Simulation summary

| Formula | Symmetry | Case | Theory | Result | experiment |
|---|---|---|---|---|---|
| Be3CdS2Se2 | R3m | on the lattice of Be3ZnS2Se2 | GGA-PBEsol | lowest optical phonon at the zone centre (negative if imaginary) 31.47 cm⁻¹; mean electronic relative permittivity 6.360; long-wavelength refractive index (mean over directions) 2.522; birefringence (extraordinary less ordinary index) 0.080 | - |
| ScRhSb2 | P-3m1 | - | r²SCAN | formation energy -0.80 eV per atom | - |
| SrBi2O6 | P-31m | - | r²SCAN | mean linear thermal expansion (1300 K) 8.7 ppm/K | - |
| NiAs-type platinum monobismuthide | - | - | r²SCAN+rVV10 | volume 22.7 Å³ per atom | volume 22.13 Å³/atom (diffraction) |